Calculations on Mg5VN5 (Pbcm) with Boltzmann equation in r2SCAN yield a fractional contribution of intermode tunnelling to κph at room temperature from the phonon Boltzmann equation in r2SCAN of 19.73 %, a max/min LTC anisotropy at room temperature (DFT-r2SCAN + BTE) of 1.37, a minimum principal component of κph(300 K) from the BTE at the r²SCAN level of 4.23 W m-1 K-1, a mean phonon Γ/ω (r2SCAN, 300 K) of 1.9 % and a r2SCAN direction-averaged lattice thermal conductivity κL at room temperature of 5.07 W m-1 K-1.
Calculations on CdSb-type zinc monoarsenide with Boltzmann equation in r2SCAN yield a fractional contribution of intermode tunnelling to κph at room temperature from the phonon Boltzmann equation in r2SCAN of 6.25 %, a max/min LTC anisotropy at room temperature (DFT-r2SCAN + BTE) of 1.24, a minimum principal component of κph(300 K) from the BTE at the r²SCAN level of 2.86 W m-1 K-1, a mean relative spectral width of the phonon modes at room temperature from Boltzmann transport theory at the r²SCAN level of 3.90 %, a mean κ_lat at room temperature obtained by solving the phonon Boltzmann equation with r2SCAN force constants of 3.29 W m-1 K-1 and a mean phonon thermal conductivity κph at room temperature and 20 nm grain size calculated with the r2SCAN functional of 1.13 W m-1 K-1. In experiments on ZnAs (Pbca), the thermal conductivity is 2 W/(m K) (295 K, total conductivity measured at 2-400 K).
With Boltzmann equation in r2SCAN, we obtain for InGa2N3 (Cmc21) a fractional contribution of intermode tunnelling to κph at room temperature from the phonon Boltzmann equation in r2SCAN of 0.00 %, a max/min LTC anisotropy at room temperature (DFT-r2SCAN + BTE) of 1.10, a minimum principal component of κph(300 K) from the BTE at the r²SCAN level of 62.56 W m-1 K-1, a mean relative spectral width of the phonon modes at room temperature from Boltzmann transport theory at the r²SCAN level of 0.30 % and a mean κ_lat at room temperature obtained by solving the phonon Boltzmann equation with r2SCAN force constants of 66.12 W m-1 K-1.
Calculations on calcium metagermanate wollastonite (P-1) with Boltzmann equation in r2SCAN yield a fractional contribution of intermode tunnelling to κph at room temperature from the phonon Boltzmann equation in r2SCAN of 21.67 %, a max/min LTC anisotropy at room temperature (DFT-r2SCAN + BTE) of 1.38, a minimum principal component of κph(300 K) from the BTE at the r²SCAN level of 2.23 W m-1 K-1, a mean relative spectral width of the phonon modes at room temperature from Boltzmann transport theory at the r²SCAN level of 4.11 % and a r2SCAN direction-averaged lattice thermal conductivity κL at room temperature of 2.68 W m-1 K-1.
With Boltzmann equation in r2SCAN, we obtain for wurtzite gallium(III) nitride a fractional contribution of intermode tunnelling to κph at room temperature from the phonon Boltzmann equation in r2SCAN of 0.00 %, a max/min LTC anisotropy at room temperature (DFT-r2SCAN + BTE) of 1.01, a minimum principal component of κph(300 K) from the BTE at the r²SCAN level of 229.82 W m-1 K-1, a mean relative spectral width of the phonon modes at room temperature from Boltzmann transport theory at the r²SCAN level of 0.20 % and a r2SCAN direction-averaged lattice thermal conductivity κL at room temperature of 230.7 W m-1 K-1. When it is measured, the thermal conductivity is 2.3 W/(cm K) (wurtzite, 298 K).
Calculations on Mg3WN4 (Pmn21) with Boltzmann equation in r2SCAN yield a fractional contribution of intermode tunnelling to κph at room temperature from the phonon Boltzmann equation in r2SCAN of 0.63 %, a max/min LTC anisotropy at room temperature (DFT-r2SCAN + BTE) of 1.32, a smallest principal value of the lattice thermal conductivity tensor at room temperature calculated with the r²SCAN functional of 31.68 W m-1 K-1, a mean relative spectral width of the phonon modes at room temperature from Boltzmann transport theory at the r²SCAN level of 0.66 % and a mean κ_lat at room temperature obtained by solving the phonon Boltzmann equation with r2SCAN force constants of 37.40 W m-1 K-1.
Calculations on Zn5In2Te8 (I-4m2) with Boltzmann equation in r2SCAN yield a fractional contribution of intermode tunnelling to κph at room temperature from the phonon Boltzmann equation in r2SCAN of 2.11 %, a max/min LTC anisotropy at room temperature (DFT-r2SCAN + BTE) of 1.02, a minimum principal component of κph(300 K) from the BTE at the r²SCAN level of 4.14 W m-1 K-1, a mean relative spectral width of the phonon modes at room temperature from Boltzmann transport theory at the r²SCAN level of 1.29 %, a mean κ_lat at room temperature obtained by solving the phonon Boltzmann equation with r2SCAN force constants of 4.20 W m-1 K-1 and a mean phonon thermal conductivity κph at room temperature and 20 nm grain size calculated with the r2SCAN functional of 1.25 W m-1 K-1.
Calculations on ordered InAs0.5P0.5 (P-4m2) with Boltzmann equation in r2SCAN+rVV10 yield a fractional contribution of intermode tunnelling to κph at room temperature from the phonon Boltzmann equation in r2SCAN of 0.00 %, a max/min LTC anisotropy at room temperature (DFT-r2SCAN + BTE) of 1.07, a minimum principal component of κph(300 K) from the BTE at the r²SCAN level of 36.00 W m-1 K-1, a mean relative spectral width of the phonon modes at room temperature from Boltzmann transport theory at the r²SCAN level of 0.80 % and a mean κ_lat at room temperature obtained by solving the phonon Boltzmann equation with r2SCAN force constants of 37.78 W m-1 K-1.
With Boltzmann equation in r2SCAN, we obtain for thallium sesquioxide (Tl2O3) (R-3c) a fractional contribution of intermode tunnelling to κph at room temperature from the phonon Boltzmann equation in r2SCAN of 5.70 % and a mean relative spectral width of the phonon modes at room temperature from Boltzmann transport theory at the r²SCAN level of 3.52 %.
Calculations on ZrS2 (P-3m1) with Boltzmann equation in r2SCAN+rVV10 yield a fractional contribution of intermode tunnelling to κph at room temperature from the phonon Boltzmann equation in r2SCAN of 1.00 %, a max/min LTC anisotropy at room temperature (DFT-r2SCAN + BTE) of 4.83, a minimum principal component of κph(300 K) from the BTE at the r²SCAN level of 3.46 W m-1 K-1, a mean relative spectral width of the phonon modes at room temperature from Boltzmann transport theory at the r²SCAN level of 3.80 % and a mean κ_lat at room temperature obtained by solving the phonon Boltzmann equation with r2SCAN force constants of 12.29 W m-1 K-1. Experiment gives it a thermal conductivity of 2.22 W/(m K).
Calculations on Sn2MoO6 (P42/mnm) with Boltzmann equation in r2SCAN yield a fractional contribution of intermode tunnelling to κph at room temperature from the phonon Boltzmann equation in r2SCAN of 3.64 % and a mean phonon Γ/ω (r2SCAN, 300 K) of 1.3 %.
Calculations on ordered Hg0.25Zn0.75S (Pmn21) with Boltzmann equation in r2SCAN yield a fractional contribution of intermode tunnelling to κph at room temperature from the phonon Boltzmann equation in r2SCAN of 3.18 %, a max/min LTC anisotropy at room temperature (DFT-r2SCAN + BTE) of 1.23, a minimum principal component of κph(300 K) from the BTE at the r²SCAN level of 3.72 W m-1 K-1, a mean relative spectral width of the phonon modes at room temperature from Boltzmann transport theory at the r²SCAN level of 1.67 % and a mean κ_lat at room temperature obtained by solving the phonon Boltzmann equation with r2SCAN force constants of 4.25 W m-1 K-1.
With Boltzmann equation in r2SCAN, we obtain for Mg2SnSiP4 (I-4) a fractional contribution of intermode tunnelling to κph at room temperature from the phonon Boltzmann equation in r2SCAN of 0.52 %, a max/min LTC anisotropy at room temperature (DFT-r2SCAN + BTE) of 1.02, a minimum principal component of κph(300 K) from the BTE at the r²SCAN level of 16.68 W m-1 K-1, a mean relative spectral width of the phonon modes at room temperature from Boltzmann transport theory at the r²SCAN level of 0.60 % and a r2SCAN direction-averaged lattice thermal conductivity κL at room temperature of 16.9 W m-1 K-1.
Calculations on monoclinic Cu2SiS3 (Cc) with Boltzmann equation in r2SCAN yield a fractional contribution of intermode tunnelling to κph at room temperature from the phonon Boltzmann equation in r2SCAN of 3.42 %, a max/min LTC anisotropy at room temperature (DFT-r2SCAN + BTE) of 1.20, a minimum principal component of κph(300 K) from the BTE at the r²SCAN level of 4.23 W m-1 K-1, a mean phonon Γ/ω (r2SCAN, 300 K) of 3.8 % and a mean κ_lat at room temperature obtained by solving the phonon Boltzmann equation with r2SCAN force constants of 4.54 W m-1 K-1. In the lab, it shows a thermal conductivity of 1.2 W/(m K) (low-temperature allotrope, polycrystal, 298 K).
With Boltzmann equation in r2SCAN, we obtain for ZnAlSbTe (R3m) a fractional contribution of intermode tunnelling to κph at room temperature from the phonon Boltzmann equation in r2SCAN of 0.26 %, a max/min LTC anisotropy at room temperature (DFT-r2SCAN + BTE) of 1.12, a minimum principal component of κph(300 K) from the BTE at the r²SCAN level of 14.38 W m-1 K-1, a mean relative spectral width of the phonon modes at room temperature from Boltzmann transport theory at the r²SCAN level of 0.66 % and a r2SCAN direction-averaged lattice thermal conductivity κL at room temperature of 15.53 W m-1 K-1.
With Boltzmann equation in r2SCAN+rVV10, we obtain for tin hypothiodiphosphate (Sn2P2S6) (P21/c) a fractional contribution of intermode tunnelling to κph at room temperature from the phonon Boltzmann equation in r2SCAN of 41.07 %, a max/min LTC anisotropy at room temperature (DFT-r2SCAN + BTE) of 1.35, a minimum principal component of κph(300 K) from the BTE at the r²SCAN level of 0.44 W m-1 K-1, a mean relative spectral width of the phonon modes at room temperature from Boltzmann transport theory at the r²SCAN level of 7.45 % and a mean κ_lat at room temperature obtained by solving the phonon Boltzmann equation with r2SCAN force constants of 0.50 W m-1 K-1. When Sn2P2S6 (Pc) is measured, the thermal conductivity is 0.5 W/(m K) (single crystal, 298 K, component along Cartesian axis 1).